Measured properties

In the laboratory, C8H6Br2HgN4 (P21/c, 42 atoms per cell, 296 K, diffraction) shows a unit cell volume of 568.3 Å³.
In the laboratory, Pu2C3 (Pu2C3 type, body-centred cubic, I-43d, Z = 8) shows a unit cell volume of 537.6 Å³.
In the laboratory, InNi2 (P63/mmc, 6 atoms per cell, diffraction) shows a unit cell volume of 81.33 Å³.
In the laboratory, TmTe2 (Cu2Sb type, P4/nmm, 6 atoms per cell) shows a unit cell volume of 158.8 Å³.
According to lab measurements, Ta3Sn (A15, Pm-3n, 8 atoms per cell) has a unit cell volume of 147.2 Å³.
According to lab measurements, KYbF4 (P32, 108 atoms per cell, 293 K, diffraction) has a unit cell volume of 1724 Å³.
According to lab measurements, ZrSiPt (Pnma, 12 atoms per cell, 295 K, diffraction) has a unit cell volume of 194.1 Å³.
According to lab measurements, Ni3In2Se2 (R-3m, hexagonal axes, 21 atoms per cell, 293 K, X-ray diffraction) has a unit cell volume of 360.5 Å³.